Compound	Symmetry	System	experimental value	Functional	Remark	Result
TaNO	I41md	-	TaNO (P21/c): band gap = 2.5 eV (approximate value)	HSE06 hybrid DFT	-	computed band-gap energy 2.6 eV
LTT Pr₂NiO₄	-	evaluated at temperature T = 300 K	-	r2SCAN+U	-	frequency below which phonons contribute 50% of κL 60 cm⁻¹; frequency below which phonons contribute 90% of κL 260 cm⁻¹
AgTe	Pnma	-	band gap = 0.73 eV (orthorhombic)	PBE0	-	computed lowest direct bandgap 1.43 eV
Y₆Co₂Au	Immm, orthorhombic	-	-	r2SCAN meta-GGA	-	computed band gap in the presence of spin-orbit coupling 0.00 eV
Zr2Co2Au	P4/mbm	-	-	r2SCAN meta-GGA	-	antiferromagnetic ordering temperature 453 K; MFA critical temperature Tc 786 K; Weiss temperature θW 621 K; magnon bandwidth 966 meV; maximum magnon propagation speed 73 km s⁻¹
Sc₁₁Ni₄Al₉	Cmmm, orthorhombic	-	-	r2SCAN meta-GGA	-	volume-normalized absorption cross section of a small nanosphere in water (400–700 nm) 15 μm²/μm³; volume-normalized absorption cross section of a small nanosphere in water (700–1350 nm) 5.2 μm²/μm³
Fe₅Co₂	C2/m, monoclinic	-	-	r2SCAN + spin-orbit coupling	-	hardness parameter κ 0.15; spin magnetization μ₀M 2.49 T
CuMgO₂	Cmme, orthorhombic	-	-	r2SCAN meta-GGA	-	mh* (∥ a) 0.62 m₀; effective mass of holes in the c direction 1.1 m₀; hole effective mass along [010] 26 m₀
CuGaTeS	Cc, monoclinic	S vacancy, under the most favorable growth conditions for the defect	-	r2SCAN with HSE06 band edges	-	defect formation energy at the valence band maximum (q = +2) 1.52 eV; defect formation energy at the valence band maximum (q = +1) 2.60 eV; defect formation energy at the valence band maximum (q = 0) 1.70 eV; defect formation energy at the valence band maximum (q = -2) 3.88 eV
Rb₃(B₁₂H₁₂)Br	R-3m, rhombohedral	-	-	r2SCAN meta-GGA	-	elastic tensor component C11 30.2 GPa; elastic tensor component C12 10.9 GPa; elastic tensor component C13 10.8 GPa; elastic tensor component C33 26.2 GPa; elastic tensor component C44 14.3 GPa; elastic tensor component C14 1.2 GPa
zircon-type LuPO₄	I4₁/amd, tetragonal	-	C33 = 382 GPa (Brillouin scattering), C44 = 84.6 GPa (Brillouin scattering), C66 = 21.7 GPa (Brillouin scattering)	PBE+D3	-	elastic stiffness coefficient c33 369 GPa; elastic stiffness coefficient c44 80.6 GPa; elastic stiffness coefficient c66 21.8 GPa
CaNi₂Ga₂	I4/mmm, tetragonal	-	-	r2SCAN meta-GGA	-	magnon bandwidth 287 meV
Np6PuO12	P-1	-	-	r2SCAN+U	-	computed Eg (insulating spin channel) 4.17 eV
Ga2GeSe4	Cccm	-	-	r2SCAN meta-GGA	-	E_hull 128 meV atom⁻¹; atomization energy per atom 3.25 eV atom⁻¹; density 5.18 g/cm^3
ordered Cd₀.₂₅Zn₀.₇₅S(100) surface	P-43m, cubic	outermost layer a half layer of Zn, subsurface 2 S, from the bulk band edges	-	HSE06 hybrid DFT	-	E_vac − E_CBM 3.4 eV
Ca₄Pt₄ZnCd	Pmmn, orthorhombic	(2+2) SL	-	DFT (PBEsol)	-	ΔHf -0.8 eV atom⁻¹
BaO	P63/mmc	-	-	vdW-DF3-opt1	-	cell volume per atom 25 Å³/atom
C₁₄H₂₈Co₃N₆O₂₀P₄	P-1, triclinic	-	-	r2SCAN+rVV10	-	net magnetic moment μ 0.0 μ_B/atom
Cu₃Al(100)/SrCaSi(100) stack	-	-	-	r2SCAN+rVV10	this method failed a lab check: work of separation	work of interfacial separation 1.28 J m-2
Cs₃Tm₃NpS₈	R-3m, rhombohedral	-	-	r2SCAN+rVV10	-	splitting between the top valence band and the next same-spin band 0.02 eV
F-43m NbFeSb(110) on Pnma LaYO3(100)	-	-	-	r2SCAN+rVV10 with HSE06 band edges	-	valence-band edge of NbFeSb above that of LaYO₃ 3.30 eV; conduction-band edge of NbFeSb above that of LaYO₃ -1.80 eV
Ag₄C₄N₄Te₃S	Pm, monoclinic	+3% (001) biaxial strain	-	HSE06 hybrid DFT	doubtful	imaginary refractive index (589 nm) 0.000
NaAuO₂	Cmcm, orthorhombic	electrons as charge carriers	-	HSE06 + spin-orbit coupling	-	S at carrier concentration 1e+18 cm⁻³ and T = 600 K -649 μV/K; S at carrier concentration 1e+19 cm⁻³ and T = 600 K -451 μV/K; S at carrier concentration 1e+20 cm⁻³ and T = 600 K -258 μV/K; S at carrier concentration 1e+21 cm⁻³ and T = 600 K -100 μV/K
Mg₃₀NiFeO₃₂	P4/mmm, tetragonal	-	-	HSE06 hybrid DFT	-	computed band-gap energy 3.5 eV